| composition | conventional cell volume [Å³], measured |
|---|---|
| Na2AlNiF7 (Imma, Z = 4, powder) | 518.9 |
| CaZnSi2O6 (C2/c, 40 atoms per cell, 298 K, diffraction) | 443.8 |
| Zn2SeO3F2 (Pnma, Z = 4, 153 K, diffraction) | 384 |
| Ca5Ir3O12 (hexagonal spin-chain, P-62m, 20 atoms per cell, single crystal, single-crystal X-ray diffraction) | 245.5 |
| Nb2CoO6 (Pbcn, 36 atoms per cell, diffraction) | 407.7 |
| EuAu2Ge2 (I4/mmm, Z = 2, single crystal, single-crystal X-ray diffraction) | 206.9 |
| GaSe (P63/mmc, Z = 4, X-ray diffraction) | 195.2 |
| La5Sn4 (Pnma, Z = 4, diffraction) | 1182 |